{"formula": "CsTl2NpCl8", "sg": "P-1", "xc": "r2SCAN+rVV10", "Fermi-level density of states g(EF) in the presence of SOC [per eV per atom]": 0.51}
{"formula": "Mg2Pt5ZnB2", "sg": "P4/mbm", "xc": "r²SCAN", "Pt–B nearest-neighbor distance [Å]": 2.22, "Mg–B nearest-neighbor distance [Å]": 2.58, "Pt–Zn nearest-neighbor distance [Å]": 2.62}
{"formula": "Sc6P3Se2S", "sg": "C2/m", "xc": "r²SCAN", "R at λ = 450 nm [%]": 31, "R at λ = 550 nm [%]": 27, "R at λ = 633 nm [%]": 24, "R at λ = 650 nm [%]": 23}
{"formula": "Mg3Ga6Al", "sg": "Immm", "xc": "r²SCAN", "worst-axis resistivity scaling figure of merit ρ0 × λ [×10⁻¹⁶ Ω m²]": 15.8}
{"formula": "WMo2Te6", "sg": "P3m1", "xc": "r2SCAN+rVV10 and r2SCAN", "⟨ε∞⟩": 14.11}
{"formula": "La2MgRh3P4", "sg": "P-4m2", "xc": "r²SCAN", "electron occupation of the 5d subshell per lanthanum atom": 2.3, "occupied La 5d band centre relative to EF [eV]": -3.07, "electron occupation of the 4f subshell per lanthanum atom": 0.2, "occupied La 4f band centre relative to EF [eV]": -1.97, "electron occupation of the 4d subshell per rhodium atom": 8.3, "occupied Rh 4d band centre relative to EF [eV]": -3.02}
{"formula": "Mg4HgI8", "sg": "C2/m", "xc": "r2SCAN+rVV10", "average Bader volume of Mg [Å^3]": 6.5, "average Bader volume of Hg [Å^3]": 46.3, "average Bader volume of I [Å^3]": 47.1}
{"formula": "Cr5O12", "sg": "Pbcn", "xc": "r2SCAN+U", "calculated minimum vertical gap between the valence and conduction bands [eV]": 1.87}
{"formula": "Ba2MgAs2", "sg": "Cmc21", "case": "barium monovacancy (VBa), site at 0 0.04 0, multiplicity 4, Wyckoff letter a", "xc": "HSE", "remark": "further charges may be stable", "(+2/−2) thermodynamic transition level above the valence band edge [eV]": 0.27, "(+2/−2) thermodynamic transition level below the conduction band edge [eV]": 1.20}
{"formula": "Au3Bi2Sb2", "sg": "C2/m", "xc": "r2SCAN+rVV10", "Fermi-level density of states g(EF) in the presence of SOC [per eV per atom]": 0.37}
{"formula": "GaBN2", "sg": "P-4m2", "xc": "GGA-PBEsol", "K0 [GPa]": 264}
{"formula": "Y3AuO6", "sg": "P-1", "xc": "HSE", "calculated minimum vertical gap between the valence and conduction bands [eV]": 3.66, "calculated band gap with SOC [eV]": 3.62, "calculated direct band gap with SOC [eV]": 3.70}
{"formula": "HoGa3", "sg": "P63/mmc", "xc": "r²SCAN", "ε1 at 633 nm": -19, "imaginary part of the dielectric function at 633 nm": 38}
{"formula": "C7H4BrNO", "sg": "P21", "case": "at 4 GPa", "xc": "rVV10", "volume per atom [Å^3/atom]": 10, "experiment": "C7H4BrNO (P21) at ambient pressure: volume = 11.71 Å³/atom (100 K, diffraction)"}
{"formula": "In3P2As", "sg": "Imm2", "xc": "r2SCAN+SOC", "remark": "doubtful: it includes the strain energy of another functional's geometry", "ΔHf [eV per atom]": -0.4}
{"formula": "NiZr/amorphous ZrO2 stack", "xc": "r²SCAN", "remark": "a learned potential made the glass", "work function Φ of the detached electrode [eV]": 3.490, "W_sep (unrelaxed) [J/m2]": 3.519}
{"formula": "ordered In0.2Ga0.8Bi", "sg": "I-4m2", "xc": "r²SCAN", "remark": "without LO-TO splitting", "highest optical phonon frequency at Γ [cm-1]": 190}
{"formula": "Sc4HfN4", "sg": "R-3m", "xc": "r²SCAN", "ε2^inter(3 eV)": 2.2, "ε2^inter(5 eV)": 6.4}
{"formula": "YScInAl", "sg": "P4mm", "xc": "r²SCAN", "ε1 at 633 nm": -0.96, "imaginary part of the dielectric function at 633 nm": 25}
{"formula": "La2Mg4PtAg(001)", "sg": "Amm2", "case": "terminated by half a plane of La, with La, 2 Mg and Pt beneath", "xc": "r²SCAN", "work function φ [eV]": 2.5}
{"formula": "CaSb2", "sg": "Cmcm", "xc": "r2SCAN+rVV10", "N(EF) [per eV per atom]": 0.22}
{"formula": "ScGe2NbO8", "sg": "I-4m2", "case": "cell parameters taken from YGe2NbO8", "xc": "DD-RSH-CAM", "calculated direct band gap [eV]": 5.889}
{"formula": "VRhPd", "sg": "I4mm", "xc": "r²SCAN", "modulus of rigidity (G) [GPa]": 83.1, "tensile modulus [GPa]": 219, "Poisson's ratio": 0.32, "density [g/cm^3]": 10.3, "bulk modulus (K) [GPa]": 200, "Ranganathan–Ostoja-Starzewski anisotropy index": 0.90}
{"formula": "NbVAl6", "sg": "P4/mmm", "xc": "PET-MAD-S 1.6 (machine-learned potential)", "C44 [GPa]": 100.8, "Poisson's ratio (Voigt–Reuss–Hill average)": 0.182, "speed of sound (longitudinal, polycrystalline) [km/s]": 7.858, "transverse acoustic velocity vT in polycrystalline form [km/s]": 4.897, "θD from elastic constants [K]": 650.1}